DFT results

With r2SCAN, we obtain for TiRhCoTl (I-4m2, tetragonal) a density of states within about 0.4 eV of the Fermi energy of 0.373 states/eV per atom and a maximum atom-resolved spin moment of 1.558 μB.
Calculations on a P-for-As substitution in BaRh₂GaAs (I4mm, tetragonal) (site fraction 1/5) with r2SCAN yield a density of states within about 0.4 eV of the Fermi energy of 0.305 states/eV per atom.
With PBEsol, we obtain for CoSi₂ (cobalt disilicide) (Cmce, orthorhombic) a density of states within about 0.4 eV of the Fermi energy of 0.307 states/eV per atom.
With r2SCAN, we obtain for Nb11W (Immm) (-1.5% uniaxial strain along [010]) a density of states within about 0.4 eV of the Fermi energy of 1.263 states/eV per atom, an elastic strain energy of 0.708 meV atom⁻¹ and a uniaxial stress (tension positive) of -0.655 GPa.
With PBEsol, we obtain for BaVNiAs2 (I-4m2) (spins parallel) a density of states within about 0.4 eV of the Fermi energy of 0.579 states/eV per atom, a spin polarisation in the vicinity of the Fermi level of 39.36 % and a maximum atom-resolved spin moment of 1.107 μB.
Calculations on TiCo₆Ge₅ (Cmmm, orthorhombic) with HSEsol yield a density of states within about 0.4 eV of the Fermi energy of 0.189 states/eV per atom, a spin polarisation in the vicinity of the Fermi level of 65.53 % and a maximum atom-resolved spin moment of 1.267 μB.
Calculations on an Ag-for-Pt substitution in Pt₂B (P6₃/mmc, hexagonal) (site fraction 1/16) with r2SCAN+SOC yield a density of states within about 0.4 eV of the Fermi energy of 0.437 states/eV per atom.
With WC, we obtain for a F-for-C substitution in tetragonal yttrium dicarbide (site fraction 1/16) a density of states within about 0.4 eV of the Fermi energy of 0.245 states/eV per atom.
With HSE06, we obtain for a Pb-for-Bi substitution (3-fold site) in Bi₄As₃ (R-3m, rhombohedral) (site fraction 1/16) a density of states within about 0.4 eV of the Fermi energy of 0.445 states/eV per atom.
Calculations on magnesiocoulsonite (MgV₂O₄) with rev-vdW-DF2+U (remark: not the ground state) yield a density of states within about 0.4 eV of the Fermi energy of 0.469 states/eV per atom, a spin polarisation in the vicinity of the Fermi level of 100 % and a maximum atom-resolved spin moment of 1.893 μB. When MgV2O4 (Fd-3m) is measured, the ordered moment is 0.47 μB (for V, the component along c, at a low temperature, by neutron diffraction, on a single crystal).
Calculations on ZrNbSi₂As₂ (P4mm, tetragonal) with AM05 yield a density of states within about 0.4 eV of the Fermi energy of 0.284 states/eV per atom.
With optPBE-vdW, we obtain for Sn₄SeS₅ (Pm, monoclinic) a density of states within about 0.4 eV of the Fermi energy of 0.432 states/eV per atom and a mixing energy relative to Sn₂Se₃ and Sn₂S₃ in the R-3m structure of -1.108 meV atom⁻¹.